Computed values

compound	space group	expt.	method	volume per atom [Å^3/atom]
Ir3Mo	Pmmn	Ir3Mo (P63/mmc): volume 14.29 Å³/atom (diffraction)	r²SCAN	14